cubic perovskite cesium strontium chloride by mBJ -> electron effective mass 0.79 mₑ
In2GeSiO7 in Cm, -3% uniaxial strain along [100], other dimensions held by GGA-PBEsol -> electron effective mass 0.31 mₑ
rock-salt SrTe in Fm-3m, at 2 GPa by WC -> electron effective mass 0.32 mₑ
rock-salt SrS in Fm-3m, -1% uniaxial strain along [001] by GGA-PBE (remark: doubtful) -> electron effective mass 0.40 mₑ
antifluorite sodium sulphide in Fm-3m by mBJ -> electron effective mass 0.45 mₑ
MgZn2O3 in I4/mmm, -2.25% uniaxial strain along [001] by GGA-PBEsol -> electron effective mass 0.24 mₑ
SnGe2Si7 in P1 by r2SCAN+SOC -> electron effective mass 0.26 mₑ
LiF (lithium fluoride), uniaxial strain ε = +1.5% along [001] by GGA-PBEsol (remark: doubtful) -> electron effective mass 0.88 mₑ
YSc2Se3Cl3 in P2/c by r2SCAN+rVV10 -> electron effective mass 1.84 mₑ
WMo2Te6 in Cm by r²SCAN -> electron effective mass 0.46 mₑ
MgAl2GeN4 in I-4 by GGA-PBEsol -> electron effective mass 0.27 mₑ
ZnTe in F-43m by GGA-PBEsol -> electron effective mass 0.08 mₑ [experiment: electron mass 0.13 m_e]